When CO2 (space group P42/mnm) (under an applied pressure of 4 GPa) is calculated with rev-vdW-DF2, the volume is 11 Å³/atom. Experiment gives CO2 (Pa-3) at ambient pressure a volume of 14.82 Å³/atom (150 K, diffraction).

When NaLa2(CO3)3F (space group P-6m2) (at 300 K) is calculated with DFT (r2SCAN), the lattice thermal conductivity (a) is 2.4 W/(m K) and the lattice thermal conductivity (b) is 2.4 W/(m K).

When CeHfAsO6 (space group P312) is calculated with DFT (r2SCAN), the bulk modulus is 152 GPa.

We ran hybrid DFT (HSE06) on Ba vacancy in BaSi7N10 (space group Pc) (remark: further charges may be stable) and found that its transition level above valence band (-1/-2) is 1.19 eV and its transition level below conduction band (-1/-2) is 4.09 eV.